| Formula | Symmetry | System | Theory | Remark | Calculated smallest direct gap [eV] | experiment |
|---|---|---|---|---|---|---|
| Ba3MoO6 | C2/m | +1.5% biaxial strain in the (001) plane, other dimensions held | AK13 | - | 2.809 | - |
| rock-salt LiI | - | (110)-oriented surface, thickness t = 8.4 Å | sX-LDA | - | 4.241 | bulk LiI (Fm-3m): optical gap 5.94 eV (lowest exciton peak) |
| Sr3WO6 | C2/m, monoclinic | +2% biaxial (010) strain at constant perpendicular cell length | r2SCAN0 | - | 5.590 | - |
| Na2SnS2Te | Imm2, orthorhombic | - | PBEsol+D3(BJ)-ATM | - | 1.631 | - |
| Cd3In3P3Se2S | Cm, monoclinic | at a pressure of 0.5 GPa | GLLB-SC | - | 1.407 | - |
| LiYRhBi | F-43m, cubic | - | GGA-PBEsol | doubtful: the gap is so narrow that the bands may be crossed or inverted | 0.264 | - |
| CB4Cl6O | R3m | +4.5% shear strain between [0001] and [11-20] | DD-RSH-CAM | - | 7.775 | - |
| LuBiO3 | R-3, rhombohedral | - | rev-vdW-DF2 | - | 2.561 | - |